Calculated properties

1. Ag3TaTe4 [No. 215], at 600 kelvin: r²SCAN+rVV10 lattice thermal conductivity 0.96 W/(m K), isotopically pure lattice thermal conductivity 0.96 W/(m K), lattice thermal conductivity in 100 nm grains 0.62 W/(m K), lattice thermal diffusivity 0.75 mm²/s, isochoric heat capacity 1.28 MJ/(m³ K), heat capacity weighted anharmonic linewidth percent of frequency 5.9
2. CrSe2 [P63/mmc], at 300 K: r²SCAN+rVV10 lattice thermal conductivity 28 W/(m K), isotopically pure lattice thermal conductivity 30 W/(m K), lattice thermal conductivity in 100 nm grains 13 W/(m K), lattice thermal diffusivity 15 mm²/s, isochoric heat capacity 1.90 MJ/(m³ K), heat capacity weighted anharmonic linewidth percent of frequency 0.77
3. molybdenum trichloride (MoCl3) [No. 163], at 300 kelvin: r²SCAN+U+rVV10 lattice thermal conductivity 3.4 W/(m K), isotopically pure lattice thermal conductivity 3.5 W/(m K), lattice thermal conductivity in 100 nm grains 2.6 W/(m K), lattice thermal diffusivity 2.2 mm²/s, isochoric heat capacity 1.57 MJ/(m³ K), heat capacity weighted anharmonic linewidth percent of frequency 1.2
4. beryllium aluminate (BeAl2O4) [No. 62], at 300 kelvin: r2SCAN meta-GGA lattice thermal conductivity 28 W/(m K), isotopically pure lattice thermal conductivity 29 W/(m K), lattice thermal conductivity in 100 nm grains 17 W/(m K), lattice thermal diffusivity 9.3 mm²/s, isochoric heat capacity 3.04 MJ/(m³ K), heat capacity weighted anharmonic linewidth percent of frequency 0.64 [experimental value: thermal conductivity 0.23 W/(cm K) (alexandrite, 300 K)]
5. SnGe3 [P-4m2], at 300 K: r2SCAN meta-GGA (remark: metallic, and in good metals electrons carry most of the heat; the lattice part leaves out scattering by electrons, so may be too high) lattice thermal conductivity 31 W/(m K), isotopically pure lattice thermal conductivity 34 W/(m K), lattice thermal conductivity in 100 nm grains 11 W/(m K), lattice thermal diffusivity 20 mm²/s, isochoric heat capacity 1.51 MJ/(m³ K), heat capacity weighted anharmonic linewidth percent of frequency 0.52
6. C14 CrBe2, at 300 kelvin: r2SCAN meta-GGA lattice thermal conductivity 46 W/(m K), isotopically pure lattice thermal conductivity 47 W/(m K), lattice thermal conductivity in 100 nm grains 20 W/(m K), lattice thermal diffusivity 15 mm²/s, isochoric heat capacity 3.00 MJ/(m³ K), heat capacity weighted anharmonic linewidth percent of frequency 0.37
7. CdCl2-type cobalt chloride, at 300 kelvin: r²SCAN+U+rVV10 lattice thermal conductivity 5.9 W/(m K), isotopically pure lattice thermal conductivity 5.9 W/(m K), lattice thermal conductivity in 100 nm grains 4.4 W/(m K), lattice thermal diffusivity 3.2 mm²/s, isochoric heat capacity 1.85 MJ/(m³ K), heat capacity weighted anharmonic linewidth percent of frequency 3.1
8. CuFe5O8 [No. 216], at 600 kelvin: r²SCAN+U lattice thermal conductivity 4.2 W/(m K), isotopically pure lattice thermal conductivity 4.2 W/(m K), lattice thermal conductivity in 100 nm grains 2.9 W/(m K), lattice thermal diffusivity 1.1 mm²/s, isochoric heat capacity 3.62 MJ/(m³ K), heat capacity weighted anharmonic linewidth percent of frequency 5.1
9. Ru3IrO8 [No. 71], at 600 kelvin: r2SCAN meta-GGA lattice thermal conductivity (a) 39 W/(m K), lattice thermal conductivity (b) 25 W/(m K), lattice thermal conductivity (c) 22 W/(m K)
10. La3FeO6 [Cmc21], at 300 K: r²SCAN+U lattice thermal conductivity 3.1 W/(m K), isotopically pure lattice thermal conductivity 3.1 W/(m K), lattice thermal conductivity in 100 nm grains 2.2 W/(m K), lattice thermal diffusivity 1.4 mm²/s, isochoric heat capacity 2.18 MJ/(m³ K), heat capacity weighted anharmonic linewidth percent of frequency 2.6
11. K2B2S7 [No. 15], at 300 kelvin: r2SCAN meta-GGA lattice thermal conductivity (a) 1.3 W/(m K), lattice thermal conductivity (b) 0.73 W/(m K), lattice thermal conductivity (c) 0.96 W/(m K)
12. Gd(SO4)(OH) [P21/c], at 300 K: r2SCAN meta-GGA lattice thermal conductivity 2.3 W/(m K), isotopically pure lattice thermal conductivity 2.3 W/(m K), lattice thermal conductivity in 100 nm grains 1.9 W/(m K), lattice thermal diffusivity 0.96 mm²/s, isochoric heat capacity 2.37 MJ/(m³ K)
13. Ca3P4 [No. 43], at 300 kelvin: r2SCAN meta-GGA lattice thermal conductivity 3.5 W/(m K), isotopically pure lattice thermal conductivity 3.5 W/(m K), lattice thermal conductivity in 100 nm grains 2.5 W/(m K), lattice thermal diffusivity 2.1 mm²/s, isochoric heat capacity 1.68 MJ/(m³ K), heat capacity weighted anharmonic linewidth percent of frequency 1.6
14. Al2BiP [No. 122], at 600 kelvin: r²SCAN+rVV10 lattice thermal conductivity (a) 10 W/(m K), lattice thermal conductivity (b) 10 W/(m K), lattice thermal conductivity (c) 8.6 W/(m K)
15. Ba3CoSb2O9 [No. 164], at 300 kelvin: r²SCAN+U lattice thermal conductivity (a) 4.7 W/(m K), lattice thermal conductivity (b) 4.7 W/(m K), lattice thermal conductivity (c) 4.2 W/(m K)
16. InSiTe3 [No. 12], at 300 kelvin: r²SCAN+rVV10 lattice thermal conductivity (a) 3.1 W/(m K), lattice thermal conductivity (b) 2.9 W/(m K), lattice thermal conductivity (c) 1.1 W/(m K) [experimental value: InSiTe3 (P-3): thermal conductivity 0.75 W/(m K) (polycrystal, 95% dense, 295 K, laser flash)]
17. CuMn2(PO4)2 [No. 2], at 300 kelvin: r²SCAN+U lattice thermal conductivity 7.0 W/(m K), isotopically pure lattice thermal conductivity 7.0 W/(m K), lattice thermal conductivity in 100 nm grains 4.6 W/(m K), lattice thermal diffusivity 2.9 mm²/s, isochoric heat capacity 2.39 MJ/(m³ K), heat capacity weighted anharmonic linewidth percent of frequency 1.8
18. molybdenum sulfide selenide (MoSeS) [No. 164], at 300 kelvin: r²SCAN+rVV10 lattice thermal conductivity (a) 66 W/(m K), lattice thermal conductivity (b) 66 W/(m K), lattice thermal conductivity (c) 2.5 W/(m K)
19. Zn2SnSiAs4 [I-4], at 600 K: r2SCAN meta-GGA lattice thermal conductivity (a) 6.9 W/(m K), lattice thermal conductivity (b) 6.9 W/(m K), lattice thermal conductivity (c) 6.7 W/(m K)
20. MnO2 [I4/m], at 600 K: r²SCAN+U lattice thermal conductivity 24 W/(m K), isotopically pure lattice thermal conductivity 24 W/(m K), lattice thermal conductivity in 100 nm grains 15 W/(m K), lattice thermal diffusivity 7.4 mm²/s, isochoric heat capacity 3.31 MJ/(m³ K), heat capacity weighted anharmonic linewidth percent of frequency 1.1
21. Sr3ScP3 [No. 62], at 300 kelvin: r²SCAN+rVV10 lattice thermal conductivity 2.2 W/(m K), isotopically pure lattice thermal conductivity 2.2 W/(m K), lattice thermal conductivity in 100 nm grains 1.7 W/(m K), lattice thermal diffusivity 1.6 mm²/s, isochoric heat capacity 1.40 MJ/(m³ K), heat capacity weighted anharmonic linewidth percent of frequency 1.6
22. Ca2VO3 [No. 71], at 300 kelvin: r²SCAN+U lattice thermal conductivity (a) 27 W/(m K), lattice thermal conductivity (b) 24 W/(m K), lattice thermal conductivity (c) 22 W/(m K)
23. Ba2RuO2Se2 [C2/m], at 300 K: r2SCAN meta-GGA lattice thermal conductivity (a) 5.2 W/(m K), lattice thermal conductivity (b) 5.7 W/(m K), lattice thermal conductivity (c) 3.0 W/(m K)
24. GaCr3HfSe8 [No. 160], at 600 kelvin: r2SCAN meta-GGA lattice thermal conductivity (a) 3.1 W/(m K), lattice thermal conductivity (b) 3.1 W/(m K), lattice thermal conductivity (c) 3.2 W/(m K)